DFT-HSE06 gives monoclinic FNaNiO4S (space group C2/c) a calculated electronic band gap of 5.76 eV.
r²SCAN+rVV10 predicts that monoclinic Ge2S7V (space group C2/m) has a calculated electronic band gap of 1.21 eV.
HISS+SOC gives rhombohedral AuMg4Pd2Rh (space group R-3m) (ε_[0001] = +2%, uniaxial) a calculated electronic band gap of 0.00 eV.
r²SCAN+rVV10 gives monoclinic C7H4Cl2O (space group P21/c) a calculated electronic band gap of 2.95 eV.
Experimentally, Ge2Sb2Te5 (P-3m1) has an optical gap of 0.5 eV (hexagonal). r²SCAN+rVV10 predicts that trigonal GST225 has a calculated electronic band gap of 0.00 eV.
In experiments on CsGeI3 (R3m), the band gap is 1.53 eV. B3LYP predicts that rhombohedral perovskite cesium triiodogermanate (remark: it relaxed far from the starting structure) has a calculated electronic band gap of 2.55 eV.
PBE0@PBE gives monoclinic Ge4SnTe5 (space group Cm) (remark: doubtful) a calculated electronic band gap of 0.96 eV.
DFT-HSE06 predicts that K5NpS6 (space group C2/m) has a calculated electronic band gap of 1.83 eV.
DFT-r2SCAN gives orthorhombic Au3Ga2Y (space group Pnma) a calculated electronic band gap of 0.00 eV.
r²SCAN+rVV10 gives BiInTe2 (space group R3m) a calculated electronic band gap of 0.00 eV.
DFT-HSE06 gives hexagonal GePdTi (space group P-62m) (ε_[11-20] = +0.5%, uniaxial) a calculated electronic band gap of 0.00 eV.
DFT-r2SCAN predicts that rhombohedral CeCs2Cu3F12 (space group R-3m) has a calculated electronic band gap of 0.83 eV.
In experiments on Fe2B (I4/mcm) at ambient pressure, the band gap is 0 eV (a metal, no gap). v2-sregTM predicts that tetragonal Fe2B (space group I4/mcm) (at 8 GPa) has a calculated electronic band gap of 0.00 eV.
DFT-HSE06 predicts that tetragonal GeMgRb2Te4 (space group I-42m) has a calculated electronic band gap of 1.62 eV.
optB88-vdW predicts that L12 Rh3Ta (under +6.75% shear between [110] and [001]) has a calculated electronic band gap of 0.00 eV.
DFT-HSE06 gives IrHgIn2 (space group P42/mnm) a calculated electronic band gap of 0.00 eV.
When LiO (P63/mmc) is measured, the optical gap is 3.0 eV (powder, 295 K, UV/Vis diffuse reflectance). DSH gives orthorhombic LiO (dilithium peroxide) (space group Immm) a calculated electronic band gap of 6.94 eV.
DFT-HSE06 gives rhombohedral AuCrSe2 (space group R3m) a calculated electronic band gap of 0.96 eV.
DFT-HSE06 gives tetragonal AgF6NiPd (space group P42nm) a calculated electronic band gap of 0.87 eV.
Experimentally, unstrained TiAl (phase not stated) has a band gap of 0 eV (metallic, no gap). OFR2 predicts that gamma-titanium monoaluminide (space group P4/mmm) (under +3.6% shear between [001] and [110]) has a calculated electronic band gap of 0.00 eV.
HSE06+D3(BJ) gives monoclinic BiSSbTe2 (space group Cm) (ε_[010] = -2%, uniaxial) a calculated electronic band gap of 0.86 eV.
RS-DDH predicts that RbZnGaBr6 (space group P312) has a calculated electronic band gap of 4.84 eV.
DFT-HSE06 gives hexagonal AgHf4HgN2 (space group P-6m2) (1:1 superlattice) a calculated electronic band gap of 0.00 eV.
Measurements on PbSe (phase not stated) find a band gap of 0.27 eV (300 K, direct, at L point). B3PW91 gives rhombohedral PbSe (lead monoselenide) (space group R-3m) a calculated electronic band gap of 0.52 eV.
DFT-HSE06 gives rhombohedral AsCa2I (space group R-3m) a calculated electronic band gap of 2.18 eV.
DFT-HSE06 gives monoclinic Mn2ScSe6Tl3 (space group C2/m) a calculated electronic band gap of 0.00 eV.
DFT-HSE06 gives GaBAs2 (space group P3m1) (+2.4% biaxial strain in the (0001) plane) a calculated electronic band gap of 0.65 eV.
DFT-HSE06 predicts that triclinic C24H26Cl2CoN4O16 (space group P-1) has a calculated electronic band gap of 2.81 eV.
DFT-HSE06 predicts that orthorhombic Br3LiNa2 (space group Immm) has a calculated electronic band gap of 5.63 eV.
DFT-HSE06 predicts that hexagonal Nb3PdS6 (space group P6322) has a calculated electronic band gap of 0.00 eV.
DFT-r2SCAN gives orthorhombic Ce2GeN5Nb (space group Cmc21) a calculated electronic band gap of 0.00 eV.
LAK gives orthorhombic Ba3Ge2O8Sr (space group Amm2) a calculated electronic band gap of 3.49 eV.